First-principles data

CuBS2 [P2_1], under uniaxial strain of -0.75% in the [001] direction; GGA-PBEsol; V/N: 15.1 A^3/atom
Ba-Ta-Ni compound BaTa5Ni3 [C2/m]; r²SCAN; V/N: 21.5 A^3/atom
Si3Te4 [R-3m]; LDA; V/N: 24.7 A^3/atom
MgZnGe2As4 [I-4]; MACE-MPA-0 (machine-learned potential); V/N: 24.6 A^3/atom
Cs2NbTeS2 [C2/m]; r2SCAN+rVV10; V/N: 38.4 A^3/atom
cubic antiperovskite Sr3PbO, (110) plane strained biaxially by +2%; PET-OMAD-S (machine-learned potential); V/N: 27.7 A^3/atom [measured: unstrained Sr3PbO (Pm-3m): volume 27.32 Å³/atom (diffraction)]
BaP2TeS8 [R-3]; r²SCAN; V/N: 23.7 A^3/atom
Cs2TlFeF6 [Fm-3m]; r2SCAN+U; V/N: 19.6 A^3/atom
CuAg5 [C2/m]; r²SCAN; V/N: 16.4 A^3/atom
CdHg2Zn2S5 [R3m], at 2 GPa; Stillinger-Weber (force field); V/N: 22.3 A^3/atom
Tl2CaSnO6 (thallium calcium tin oxide) [R3]; r²SCAN; V/N: 13.8 A^3/atom
Fe-Pt-Ga compound FePt9Ga2 [P4/mmm]; r²SCAN; V/N: 14.8 A^3/atom
GeIBr [P-3m1], superlattice period 4 + 4; r2SCAN+rVV10; V/N: 32.3 A^3/atom
InGa3NAs3 [Pm], (010) plane strained biaxially by +1%; LDA; V/N: 20.4 A^3/atom
Ca2Pd5As2 (calcium palladium arsenide) [P4/mmm]; r²SCAN; V/N: 18.0 A^3/atom
Li3Al2 [R-3m]; r2SCAN+D3; V/N: 15.7 A^3/atom